1. Sc3Ge2Se3 [I4/mmm]: PBEsol bulk modulus 83 GPa
2. Tl6SI4 [P4/mnc]: r2SCAN+rVV10 bulk modulus 16 GPa
3. Hg2Mo2O7 [P-1]: r²SCAN bulk modulus 45 GPa
4. Y3Mg2CrS8 [R-3m]: r²SCAN bulk modulus 68 GPa
5. RhPt6Sn [P4/mmm]: r²SCAN bulk modulus 234 GPa
6. CaLa3In12 [P4/mmm]: r²SCAN bulk modulus 51 GPa
7. Au2P2S6 [C2/m]: r2SCAN+rVV10 bulk modulus 28 GPa
8. ScZr3Mn8 [Cm]: r²SCAN bulk modulus 74 GPa
9. Cd4Be3Si3O12S [P-43n]: r²SCAN bulk modulus 123 GPa
10. Li2O [P4_2/mnm]: r²SCAN bulk modulus 71 GPa [expt.: Li2O (anti-fluorite, Fm-3m): bulk modulus 90 GPa]
11. TiNbRh6In4 [I4/mmm]: MACE-MPA-0 (machine-learned potential) (remark: doubtful: it relaxed to a cell whose proportions differ from the given one's by over 8%) bulk modulus 138 GPa
12. KBrO4 [Pnma]: r²SCAN bulk modulus 20 GPa
13. Zr2Zn2GaAl [P-6m2]: r²SCAN bulk modulus 119 GPa
14. Hg7S5Se2 [R3m]: PBEsol bulk modulus 57 GPa
15. SrCu2O2 [I4_1/amd]: r²SCAN bulk modulus 83 GPa
16. LaRh2B2 [Fddd]: r²SCAN bulk modulus 171 GPa
17. rock salt NbC [Fm-3m]: r2SCAN+rVV10 bulk modulus 317 GPa [expt.: bulk modulus 300 GPa (room-temperature experiment of Brown et al. 1966)]
18. Zr2Zn2In [Cmmm]: r²SCAN bulk modulus 110 GPa
19. Sr2CoTiO6 [Fm-3m]: r2SCAN+U bulk modulus 185 GPa
20. Ba11InSb2As7 [Iba2]: r2SCAN+rVV10 bulk modulus 33 GPa
21. Zr5Si [Cmmm]: r²SCAN bulk modulus 102 GPa
22. cubic Laves phase LaAl2: vdW-DF bulk modulus 57 GPa [expt.: bulk modulus 69 GPa]
23. Y2ScAuC [P4/mmm]: r²SCAN bulk modulus 93 GPa
24. WAlSi [P3_212]: r²SCAN bulk modulus 206 GPa
25. LuTiN2 [R-3m]: r²SCAN bulk modulus 235 GPa
26. Pt3ZnPb2 [Cmcm]: SevenNet-l3i5 (machine-learned potential) (remark: doubtful: it relaxed to a cell whose proportions differ from the given one's by over 8%) bulk modulus 94 GPa
27. BaCaIr3Rh [R-3m]: PET-MAD-S 1.6 (machine-learned potential) bulk modulus 134 GPa
28. CaCrCoP2 [I-4m2]: r²SCAN bulk modulus 65 GPa
29. CaGaGe [P6_3/mmc]: r²SCAN bulk modulus 55 GPa
30. Ca2BeN2 [I4/mmm]: r²SCAN bulk modulus 93 GPa
31. Ni4MnCu3 [Fmm2]: PBEsol bulk modulus 191 GPa
32. Sr2YAg2 [P4/mbm]: r²SCAN bulk modulus 36 GPa